Crystal, Symmetry, System, Functional, Remark, Result, observed
L12 TiAl3, -, "platinum at the titanium position, on 1 of 8 sublattice sites", r²SCAN, -, electronic density of states near the Fermi level (within about 0.4 eV) 0.442 states/eV per atom, -
orthorhombic Ca4BiNTe, #63, at 300 kelvin, r2SCAN+rVV10, -, "lattice thermal conductivity 3.4 W/m-K; kL (no isotope scattering) 3.4 W/m-K; lattice contribution to the thermal conductivity with 100 nm grains 2.1 W/m-K; lattice thermal diffusivity 2.3 mm²/s; isochoric volumetric heat capacity 1.46 MJ/(m³ K); anharmonic linewidth/frequency (heat-capacity-weighted, %) 2.2", -
La5BiTe5, C2/m, -, HSE, -, computed Eg (with SOC) 0.00 eV, -
cubic K2HfTeO6, #225, "+2.4% strain along [001], no Poisson relaxation", HSE, -, computed direct band gap 4.108 eV, -
Ti3Co2In3, P-62m, -, r²SCAN, -, interband ε2 at 3 eV 17; interband ε2 at 5 eV 10, -
monoclinic HfZrTiNi2Pd2As4, #6, -, r²SCAN, -, magnitude of the Zr quadrupole coupling constant 22.7 MHz; highest zero-field quadrupole resonance frequency of the Zr nuclei 6.40 MHz; Vzz(Ti) -2.36 ×10²¹ V/m²; ηQ(Ti) 0.58; magnitude of the Ti quadrupole coupling constant 14.1 MHz; highest zero-field quadrupole resonance frequency of the Ti nuclei 2.91 MHz, -
cubic MgIrCoAl, #216, "(110) surface plane, slab thickness = 16.8 Å", HSE, -, electronic density of states near the Fermi level (within about 0.2 eV) 0.333 states/eV per atom; spin polarization near EF -19.31 %; largest on-site spin moment 1.864 μ_B, -
RbTbS2, R-3m, -, r2SCAN and r2SCAN+rVV10, -, static dielectric constant κ 11.2, -
tetragonal Ba4SrO5, #87, mobile electrons, r2SCAN with spin–orbit coupling, -, S at carrier concentration 1e+18 cm⁻³ and T = 600 K -609 μV/K; S at carrier concentration 1e+19 cm⁻³ and T = 600 K -411 μV/K; S at carrier concentration 1e+20 cm⁻³ and T = 600 K -220 μV/K; S at carrier concentration 1e+21 cm⁻³ and T = 600 K -67 μV/K, -
orthorhombic Ta2Ge, #62, -, "the Boltzmann equation for a metal (on r2SCAN's electron-phonon coupling, with PBEsol's spin-orbit correction)", -, "conduction-electron mean free path at 300 K calculated with r2SCAN plus any correction for spin-orbit interaction 6.6 nm; phonon contribution to the electrical resistivity at 300 K 50.49 micro-ohm cm; r2SCAN resistivity of a square wire of width 8 nm at 300 K, including any spin-orbit correction 67.2 micro-ohm cm; τ_Drude (300 K, r2SCAN, SOC-corrected where applicable) 15.1 fs; ρ_max/ρ_min over directions (r2SCAN, SOC-corrected where applicable) 1.87; phonon-limited resistivity at 300 K along the most conductive direction (r2SCAN, with any spin-orbit correction) 41.28 micro-ohm cm", Ta2Ge (phase not stated): resistivity 330 μΩ cm (298 K)
rhombohedral YBiSe3, #160, -, r2SCAN with spin–orbit coupling, -, magnitude of the valence-band spin splitting 88 meV; spin-splitting coefficient αVB 0.83 eV Å; spin splitting ΔCB 280 meV; linear spin-splitting coefficient of the conduction band 2.4 eV Å, -
orthorhombic InAl2As3, #36, "neutral missing aluminum atom, 36-atom simulation cell, with respect to the elemental phases", r2SCAN+D3(BJ)-ATM, doubtful: it includes the strain energy of another functional's geometry, formation energy 4.54 eV, -
orthorhombic KNb3O8, #63, "nitrogen at the oxygen position, 4c site at fractional coordinates (0, 0.28, 0.25), growth optimized for forming this defect", r2SCAN with HSE06 band edges, -, defect formation enthalpy with the Fermi energy at midgap 2.58 eV, -
SnGe3Se3Te, Cm, -, r²SCAN, -, V/N 25.9 Å^3/atom, -
Pb7Bi4Se13, C2/m, -, r2SCAN+rVV10, -, bulk modulus B0 45 GPa, -
monoclinic MgWO4(010)/β-TeO3(10-11) stack, -, -, r2SCAN+rVV10, -, work of separation 1.16 J/m^2; shortest distance across the interface 1.92 Å; interfacial dipole energy -2.27 eV, -
orthorhombic LaYRu2Ge2Si4, #38, -, HISS, -, computed energy gap 0.00 eV, -
Ba2ZnBi2, Ibam, -, HSE06 with spin–orbit coupling, -, Seebeck coefficient at zero doping and T = 300 K 22 μV/K; Seebeck coefficient at zero doping and T = 600 K 27 μV/K; Seebeck coefficient at zero doping and T = 900 K 26 μV/K, -
cubic HfV3, #225, -, r2SCAN+SOC, -, computed energy gap 0.00 eV, -
kesterite Cu2ZnSnSe4, I-4, -, r²SCAN, -, formation energy per atom -0.47 eV atom⁻¹, "formation enthalpy -391.91 kJ/mol, or -0.50773 eV/atom (298 K, calorimetry from elements)"
orthorhombic YIn3AlN5, #44, -, SevenNet-l3i5 (machine-learned potential), without LO-TO splitting, highest-frequency Γ mode without LO–TO splitting 616 cm-1, -
cubic Pt, #225, -, revPBE, -, V/N 15.8 Å^3/atom, volume 15.09 Å³/atom (diffraction)
rhombohedral Ca2MgPd3, #166, -, r²SCAN, -, Bader partial charge averaged over Ca sites 1.32 e; Bader partial charge averaged over Mg sites 1.45 e; Bader partial charge averaged over Pd sites -1.36 e, -
tetragonal Sc2MgPd4Al, #123, "(001) surface plane, terminated by a half-occupied layer of ScMg, with 2 Pd beneath", r²SCAN, -, "shift of the outer Sc atoms toward the vacuum, relative to the slab midplane -0.28 Å; shift of the outer Mg atoms toward the vacuum, relative to the slab midplane -0.15 Å", -